Calculated properties

Q: What does rev-vdW-DF2 give for Sr2Bi2IBr (space group P4/nmm)?
A: The net magnetic moment μ is 0.0 Bohr magnetons per atom.

Q: What does r2SCAN+U+rVV10 give for ferrous bromide (FeBr2) (space group Pnnm)?
A: The ΔHf is -0.8 eV/atom.
In the lab, FeBr2 (P-3m1) shows a formation enthalpy of -249.8 kJ/mol (298 K).

Task: estimate the SCAN result for hafnium scandium nitride (Hf3ScN4) (space group Pm-3m) (remark: doubtful: it includes the strain energy of another functional's geometry).
Answer: ΔHf -2.1 eV/atom

Q: What does r²SCAN give for yttrium silver silicide (YAg2Si2) (space group I4/mmm)?
A: The density is 6.52 g/cm^3, the energy relative to the most stable decomposition products is -23 meV atom⁻¹, the cohesive energy is 4.26 eV/atom and the electronic density of states at the Fermi level N(EF) is 0.19 per eV per atom.

Task: estimate the r²SCAN result for lithium nickelate (LiNiO2) (space group C2).
Answer: ΔHf -1.5 eV/atom
When LiNiO2 (R-3m) is measured, the formation enthalpy is -593.2 kJ/mol (powder, 298 K, high-temperature oxide melt drop solution calorimetry).

Q: What does r2SCAN+D4 give for ScTeI (space group F-43m)?
A: The average electron effective mass is 0.76 m₀.

Q: What does PBEsol give for NiAs-type nickel monotelluride?
A: The lowest q = 0 optical phonon frequency ν_opt (minus sign if imaginary) is 101.0 cm-1, the ρab (phonon-limited, 300 K) is 17.62 micro-ohm cm, the phonon contribution to the c-axis resistivity at 300 K is 13.00 micro-ohm cm, the λep is 0.471 and the electronic mean free path ℓ at 300 K is 6.176 nm.

Task: estimate the vdW-DF-C09 result for InGa3Te4 (space group P3m1) (+1% biaxial strain in the (0001) plane).
Answer: calculated band gap 0.0 eV

Q: What does HSE06 give for cesium manganese tin chloride (Cs2MnSnCl6) (space group P4/mbm)?
A: The calculated Eg^dir is 2.52 eV and the calculated Eg^SOC is 2.43 eV.

Task: estimate the r2SCAN+rVV10 result for cobalt oxide (Co7O12) (space group R3).
Answer: ΔHf -1.2 eV/atom

Q: What does EAM (force field) give for AgCuAl intermetallic (space group F-43m)?
A: The lowest q = 0 optical phonon frequency ν_opt (minus sign if imaginary) is 171.4 cm-1.

Task: estimate the r²SCAN result for titanium trihydride (TiH3) (space group Pnnm).
Answer: density 3.68 g/cm^3, cohesive energy 3.16 eV/atom and electronic density of states at the Fermi level N(EF) 0.345 per eV per atom